First-principles data

Task: estimate the vdW-DF-cx result for nickel tantalate (NiTa₂O₆) in P4₂/mnm.
Answer: Ni spin moment 1.52 μB
Experimentally, it has an ordered moment of 1.93 μB (for Ni, at 2 K, by neutron diffraction, on a powder).